Calculated properties

According to PBEsol+DMFT, Mn4Co3Fe2 (C2/m) has a maximum PM-phase persistent d-shell moment of 0.845 μ_B, a maximum short-time (τ = 0) d-shell moment of 2.219 μ_B and a mass enhancement factor of 1.860.
According to r2SCAN, half-Heusler BiPdSc (F-43m) has an E above hull of 0.0 meV atom⁻¹, a cohesive energy of the solid of 4.38 eV/atom, a crystal density of 8.84 g/cm³ and a formation energy per atom including spin-orbit coupling of -0.865 eV/atom.
According to r²SCAN+rVV10, AuZn(100) on a NiSi(111) substrate has a d_min (film–substrate) of 2.34 Å.
At the r²SCAN+rVV10 level, La6Sb3Te2Se (C2/m) shows a mean atoms-in-molecules (AIM) charge on La of 1.56 e, a mean atoms-in-molecules (AIM) charge on Sb of -1.70 e, a mean atoms-in-molecules (AIM) charge on Te of -1.40 e and a mean atoms-in-molecules (AIM) charge on Se of -1.48 e.
At the r2SCAN level, Rh3Y2Mg (P-3m1) shows a ΔHf of -0.78 eV/atom.
According to r²SCAN + SOC, lead dioxide (C2/m) (remark: The undoped crystal's own electrons and holes change the coefficient by 10 μV/K or more up to 10¹⁹ per cm³ at 300 K, up to 10²⁰ at 600 K and up to 10²¹ at 900 K, and the second set's often at heavier doping and lower temperature too. Those values, of which some even have their sign reversed, hang on the gap, and on giving electrons and holes the same relaxation time. r2SCAN usually makes a gap too narrow. HSE06 gives these bands a gap of 0.77 eV) has a thermopower of the undoped material at room temperature assuming DOS-proportional scattering of -174 μV/K, a thermopower of the undoped material at 600 K assuming DOS-proportional scattering of -110 μV/K and a thermopower of the undoped material at 900 K assuming DOS-proportional scattering of -87 μV/K.
At the rVV10 level, In2CS (P-4m2) shows an electron effective mass m* of 0.04 m₀.
According to r²SCAN with HSE06 band edges, a carbon atom occupying an oxygen lattice site in baddeleyite (zirconia) (site 4e at 0.43 0.17 0.66) (remark: further charges may be stable) has a full width at half maximum of the emission band at room temperature for electron capture at charge +4 of 0.76 eV.
According to r2SCAN, Rh4V3Ge (P2_1) has a Ge 4p electron count per atom (filled states) of 3.0 and an occupied Ge 4p band center relative to the Fermi level of -4.58 eV.
According to r²SCAN with HSE06 band edges, niobium on the gallium site in gallium niobate (C2/m) (remark: further charges may be stable) has a number of unpaired electrons (q = +2) of 0.00, a number of unpaired electrons (q = +1) of 1, a number of unpaired electrons (q = 0) of 2 and a number of unpaired electrons (q = -1) of 1.
According to r²SCAN + SOC, LaAgO3 (Pbcm) (remark: The undoped crystal's own electrons and holes change the coefficient by 10 μV/K or more up to 10¹⁸ per cm³ at 900 K, and the second set's often at heavier doping and lower temperature too. Those values hang on the gap, and on giving electrons and holes the same relaxation time. r2SCAN usually makes a gap too narrow) has an electrical conductivity per relaxation time σ/τ of the undoped material at 900 K of 0.0012 ×10¹⁸ per Ω m s.
At the r2SCAN level, BaCuIn4 (Cmcm) shows a ΔHf of -0.35 eV/atom.
According to r²SCAN+rVV10, PaSr2Cs3S6 (C2/m) (at 300 K) has a lattice contribution to the thermal conductivity of 1.8 W/mK, an isotopically pure κph of 1.8 W/mK, a phonon thermal conductivity for a grain size of 100 nm of 1.3 W/mK, a lattice component of thermal diffusivity of 1.4 mm²/s, a constant-volume heat capacity of 1.25 MJ/(m³ K) and an anharmonic phonon linewidth as a percentage of phonon frequency (weighted by heat capacity) of 1.6.
According to r²SCAN+rVV10, Bi9La2Ca (P4/mmm) has a Fermi-level density of states of 0.53 per eV per atom.
At the r2SCAN level, In3Ba2Ge (Pmm2) shows a 450 nm reflectance of 46 %, a 550 nm reflectance of 42 %, a 633 nm reflectance of 49 % and a 650 nm reflectance of 49 %.
At the r2SCAN level, Ca4ZnTa3N8 (R-3m) shows a spectral width of the hyperbolic regime of 0.00 eV and a ⟨ε2^inter⟩ (800–2500 nm) of 1.0.
At the r²SCAN with HSE06 band edges level, a fluorine atom occupying an oxygen lattice site in W2InCuO8 (C2/c) (site 8f at 0.13 0.32 0.1, in the growth that favours it most) shows a defect formation energy at the valence band maximum (q = +1) of 0.36 eV, a defect formation energy at the valence band maximum (q = 0) of 1.58 eV and a defect formation energy at the valence band maximum (q = -1) of 2.95 eV.
According to HSE06, Al2Si2O7 (C2/c) has a theoretical bandgap of 7.20 eV.
According to r2SCAN, Sc8N5 (R-3m) has a ħω_p of 3.1 eV, an rms Fermi velocity of 0.33 ×10⁶ m/s, an Allen–Dynes logarithmically averaged phonon energy of 33 meV, an Allen–Dynes root-mean-square phonon frequency ω2 of 39 meV, an electron-phonon coupling constant λ times mean square phonon energy of 490 meV² and a median phonon energy weighted by α²F(ω)/ω of 34 meV.
At the r²SCAN+D3(BJ) level, Cu2Ca2NAs (P-6m2) shows a theoretical bandgap of 0.00 eV.
According to HSE12+SOC, WLu5YO12 (P1) has a theoretical lowest direct band-gap energy E_dir of 4.821 eV.
According to DD-RSH-CAM, Al2BP3 (P3m1) (+3% uniaxial strain along [0001]) has a theoretical bandgap of 1.58 eV.
At the r2SCAN level, In4C (P2_1/m) shows a crystal density of 6.76 g/cm³, a cohesive energy of the solid of 3.43 eV/atom and a total density of states (TDOS) at EF of 0.36 per eV per atom.
According to r²SCAN+rVV10, berndtite (tin disulfide) (P-3m1) has an aa component of the lattice thermal conductivity tensor at room temperature (BTE with r2SCAN force constants) of 16.14 W/mK, a κL along b at room temperature (r2SCAN, phonon BTE) of 16.14 W/mK, a κL along c at room temperature (r2SCAN-BTE) of 2.32 W/mK, a MFP below which phonons contribute 50% of κ_lat at room temperature (r²SCAN, BTE) of 65.0 nm, an isotope-pure κph at room temperature, averaged over directions (BTE, r2SCAN) of 11.75 W/mK and a r2SCAN BTE 4ph share of heat-carrying phonon scattering at room temperature of 3.9 %. Experiment gives SnS2 (P-3m1) a thermal conductivity of 3.45 W/(m K) (nanostructure, 16 nm, in the basal plane, 295 K, microfabricated thermoelectric measurement platform).
At the SevenNet-l3i5 (machine-learned potential) level, Lu substituting for Ag in AgAlTe2 (I-42d) (1 in 10) shows a ΔE_sub of -1.23 eV.
According to r2SCAN, YTiZn2 (P4/mmm) has a λ at the reflectance dip of 440 nm and a reflectance at the dip minimum of 43 %.
At the r²SCAN with HSE06 band edges level, the sulfur self-interstitial in sulvanite (VCu3S4) (in the growth that favours it most) shows a formation energy (EF = Eg/2) of 1.84 eV.
According to r²SCAN + SOC, Na3H5Se4O16 (P-1) has a valence-band spin splitting of 0.00 meV, an α (VB spin splitting) of 0.00 eV Å, a magnitude of the conduction-band spin splitting of 0.00 meV and a spin-splitting parameter α of the conduction band of 0.00 eV Å.
According to r2SCAN, IrMgNaO4 (Imma) has an electron effective mass m* of 11.00 m₀.
According to r2SCAN, AuAgCaBa (Amm2) has a plasma frequency of 3.84 eV, a Fermi velocity vF (rms) of 5.10 ×10⁵ m/s, a product of resistivity and mean free path of 18.5 ×10⁻¹⁶ Ω m², a min. plasma freq. of 2.94 eV, a max. plasma freq. of 4.45 eV and a resistivity × MFP along the best axis of 15.2 ×10⁻¹⁶ Ω m².
At the r²SCAN+rVV10 level, Bi2PtY6 (P-62m) shows a Bi 6p electron count per atom (filled states) of 3.8 and an occupied Bi 6p band center relative to the Fermi level of -3.13 eV.
At the revPBE level, beta-K2SO4-type thallium selenate (remark: it relaxed far from the starting structure) shows a lattice parameter a of 8.119 Å, a cell parameter along the b axis of 6.094 Å and a c lattice constant of 17.865 Å. In the lab, it shows a = 7.939, b = 6.084, c = 10.965 Å (diffraction, on the paper's own axes).